Computed values

crystal & space group & system & theory & remark & total (electronic + ionic) dielectric constant & observed \\
\hline
vacancy-ordered double perovskite cesium hexabromoplatinate & - & - & r2SCAN and r2SCAN+rVV10 & - & 5.6 & - \\
K2NdP5O15 & Cc & - & r2SCAN meta-GGA & - & 7.4 & - \\
hexagonal ScGaO3 & P6_3/mmc & - & r2SCAN meta-GGA & - & 23.0 & - \\
orthorhombic Mg2(SeO3)F2 & Pnma & - & r2SCAN meta-GGA & - & 6.7 & - \\
hexagonal thallium(I) arsenate & P6_3 & - & DFT (PBEsol) & - & 13.2 & - \\
monoclinic K2HSeI & P2_1/m & - & r2SCAN meta-GGA & - & 5.4 & - \\
rhombohedral RbK2ScBr6 & R3 & - & DFT (PBEsol) & - & 6.4 & - \\
monoclinic Na4Li5(BO3)3 & C2/c & - & r2SCAN meta-GGA & - & 8.1 & - \\
monoclinic In2SiTe6 & C2/c & - & r2SCAN and r2SCAN+rVV10 & - & 30.0 & - \\
cubic TiFeRuSi & F-43m & - & r2SCAN meta-GGA & - & 51.7 & - \\
Zn4MnSe5 & Cm & - & r2SCAN and PBEsol+U & - & 10.1 & - \\
orthorhombic Al4NP2As & Pmm2 & +1% axial strain along [001] at fixed cross-section & r2SCAN meta-GGA & doubtful & 11.4 & - \\
monoclinic Ba6PdSe5 & C2/m & - & r2SCAN and r2SCAN+rVV10 & - & 12.8 & - \\
tetragonal Cd3BeS4 & I-42m & - & r2SCAN meta-GGA & - & 9.1 & - \\
monoclinic KAgO2 & C2/c & - & r2SCAN+D3(BJ) & - & 6.1 & - \\
monoclinic CsHg2Br5 & P2_1/m & - & r2SCAN and r2SCAN+rVV10 & - & 15.4 & - \\
tetragonal Ba2CuTeO6 & I4/mmm & - & r2SCAN+U, with HSE06's ε∞ & - & 16.8 & - \\
monoclinic sodium zirconate & C2/c & lattice fixed to that of Na2TiO3 & r2SCAN meta-GGA & - & 6.2 & - \\
monoclinic KAlTe2 & C2 & lattice fixed to that of KAlSe2 & DFT (PBEsol) & - & 7.6 & - \\
Ba2V4Te3O18 & C2/c & - & r2SCAN meta-GGA & - & 13.8 & - \\
tetragonal silver gallium sulfide & - & - & DFT (PBEsol) & doubtful & 10.3 & static permittivity = 8.41 (average over crystal directions) \\
monoclinic CaTaNbO6 & Cm & - & r2SCAN meta-GGA & - & 13.9 & - \\
NaGdCoWO6 & P21 & - & r2SCAN+U and HSE06 & - & 17.6 & - \\
rhombohedral ordered In0.2Al0.8P0.6As0.4 & R3m & P = 3 GPa & r2SCAN meta-GGA & - & 10.1 & - \\
tetragonal NaCa2SbO & P4/mmm & - & DFT (PBEsol) & doubtful & 23.7 & - \\
orthorhombic ZnHOF & Pmn2_1 & - & r2SCAN+D3(BJ)-ATM & - & 8.9 & - \\
rhombohedral KTbS2 & R-3m & - & r2SCAN and r2SCAN+rVV10 & - & 11.2 & - \\
CaZnOTe & P63mc & - & DFT (PBEsol) & - & 13.5 & - \\
orthorhombic FrCs3Cl4 & Cmmm & - & N12 & - & 6.2 & - \\
Na2CdSnO4 & I-4 & - & r2SCAN meta-GGA & - & 6.5 & - \\
cubic Ag2LiGaF6 & Fm-3m & - & DFT (PBEsol) & - & 18.3 & - \\
triclinic ordered K0.625Li0.375TiO5As & P1 & - & r2SCANh & - & 17.0 & - \\